rhombohedral Gd2Co17 (space group No. 166); r2SCAN; d ln μ/d ln V of the magnetic moment μ: 0.46
monoclinic CaFe2Cl8 (space group No. 15); r2SCAN+U+rVV10 shifted to the HSE06 gap; refractive index at 589 nm for light polarized at 65° to a: 1.82; refractive index at 22° from [001] at a wavelength of 589 nm: 1.86; refractive index along the b axis at 589 nm: 1.90
bixbyite In2O3 (space group Ia-3), C on O's site next to W on In's site; HSE06 (remark: C_O–W_In(+5) has rearranged away from the named sites; the host may rearrange around C_O–W_In(+5); C_O–W_In(+5) may not be converged; a level of C_O–W_In may be missing); ε(5+/3+) − E_v: 1.27 eV; E_c − ε(5+/3+): 1.34 eV
orthorhombic SrCuV2O7 (space group No. 62); r2SCAN; atomic volume: 13 Å³/atom; vs observed: volume 13.35 Å³/atom (diffraction)
V3S (110) on Ta (110); r2SCAN+rVV10; separation work: 4.00 J/m2; shortest distance across the interface: 2.50 angstrom; work function of V3S minus that of Ta: -1.40 eV
tetragonal Ni6GeAs (space group No. 123); r2SCAN; average Ni Bader charge: -0.01 e; average Ge Bader charge: 0.21 e; average As Bader charge: -0.15 e
tetragonal FeIr9Cu2 (space group No. 123); r2SCAN (remark: doubtful: it includes the strain energy of another functional's geometry); E_f: 0.1 eV/atom
hexagonal ZrN (space group No. 194); r2SCAN; atomic volume: 12 Å³/atom; vs observed: ZrN (Fm-3m): volume 11.99 Å³/atom (diffraction)